Computed values

formula & symmetry & theory & remark & V/N [A^3/atom] & expt. \\
\hline
PdSbF₆ & Fm3̄m & r2SCAN meta-GGA & - & 18.5 & - \\
Cs2Sb4S7 & P21/c & r2SCAN+rVV10 & - & 30.2 & - \\
intermetallic NbCr & Pm3̄m & rVV10 & - & 15.1 & - \\
RbCuC₂ (rubidium copper carbide) & P4₂/mmc & DFT-LDA & doubtful: it relaxed to a cell whose proportions differ from the given one's by over 8% & 22.0 & volume 25.13 Å³/atom (diffraction) \\